Simulation summary

At the r²SCAN+D3(BJ) level, hexaiodobenzene (C6I6) shows an atomic volume of 25.4 Å³/atom. In the lab, it shows a volume of 25.07 Å³/atom (100 K, diffraction).
According to DFT-r2SCAN, Ca3Ce2ZrN6 [#12] has a Ce 5d electron count per atom (filled states) of 1.8, a centroid of the occupied Ce 5d PDOS (E_VBM = 0) of -2.01 eV, a Ce 4f electron count per atom (filled states) of 0.9, a centroid of the occupied Ce 4f PDOS (E_VBM = 0) of -0.76 eV, a Zr 4d electron count per atom (filled states) of 2.2 and a centroid of the occupied Zr 4d PDOS (E_VBM = 0) of -2.01 eV.
At the DFT-HSE06 level, the point defect H_i in MgCdSn2As4 [#82] shows a (+/0) CTL above the VBM of 0.84 eV and a (+/0) CTL below the CBM of 0.00 eV.
At the r²SCAN+rVV10 level, cesium bromodiiodide [#62] shows an effective mass of electrons along the crystallographic a axis of 1.3 m_e, a m_e* along c of 2.7 m_e and an electron m* (∥ b) of 5.7 m_e.
At the DFT-HSE06 level, K4Au2BiAs [#38] shows a calculated minimum direct band gap of 1.59 eV, a calculated energy gap including spin-orbit interaction of 1.36 eV and a calculated smallest direct gap including spin–orbit coupling (SOC) of 1.40 eV.
At the r²SCAN+rVV10 level, BaSm2S4 [#62] (evaluated at temperature T = 300 K) shows a κ_L,a of 1.7 W/(m·K), a b-axis lattice thermal conductivity of 4.5 W/(m·K) and a lattice part of the thermal conductivity along c of 2.2 W/(m·K).
According to DFT-r2SCAN, Ni5Au [#123] (remark: without LO-TO splitting) has a highest-frequency Γ mode without LO–TO splitting of 278 1/cm.
According to DFT-HSE06, Sr3LaMn2W2O12 [#1] has a calculated E_g of 1.31 eV.
According to DFT-r2SCAN, LaRh [#194] has a CIE 1976 lightness of 74, a CIELAB a* (+ red, − green) of -1, a CIELAB b* (+ yellow, − blue) of -3 and a CIELAB chroma C* of 4.
At the r²SCAN shifted to the HSE06 gap level, PrErS3 [#11] (remark: 4f levels left out) shows a calculated offset of the absorption onset above the band gap of 0.87 eV, an energy at which direct absorption first reaches 10 per micrometre of 3.42 eV, an α_dir(589 nm) of 0.54 per μm and an ideal solar cell efficiency for a 0.5 μm thick absorber with direct absorption only of 11.9 %.
At the DFT-r2SCAN level, Sr2CaPd6Pt3 [R-3m] shows a modulus of the calcium nuclear quadrupole coupling e²Qq/h of 3.91 MHz, a highest-frequency Ca NQR line of 0.838 MHz, a V_zz at the Pd nucleus of -6.86 ×10²¹ V/m², a modulus of the palladium nuclear quadrupole coupling e²Qq/h of 109 MHz and a highest-frequency Pd NQR line of 32.5 MHz.
At the r²SCAN, with independent particles level, LaAu [#63] shows an imaginary refractive index k of the film at 193 nm of 1.86 and a film RI at 193 nm of 1.73.
At the BEEF-vdW level, MgHgZn2Te4 [#8] shows a directional harmonic mean hole mass ⟨1/m_h*⟩⁻¹ of 0.159 m_e.
According to r²SCAN+rVV10, Y5AsSe5 [#12] has a free-carrier plasma energy without interband screening of 3.73 eV, a lowest bare plasma energy over all polarisations of 3.22 eV, a lowest bulk plasmon energy of 1.58 eV, an energy width of the transparent range above the plasmon of 0.72 eV, a percentage of solar radiation absorbed by an opaque slab of 63 % and a daylight transmittance of a 10 nm film of 85 %.
According to r²SCAN+rVV10, C16H15N3O4 [#2] has a m_e* of 12.00 m_e.
According to rSCAN, NbVAu2 [P4/mmm] (-0.75% biaxial strain in the (110) plane) has an average DOS within approximately ±0.2 eV of the Fermi level of 1.046 states/eV per atom and an avg. Fermi velocity v_F of 3.448 10⁵ m/s.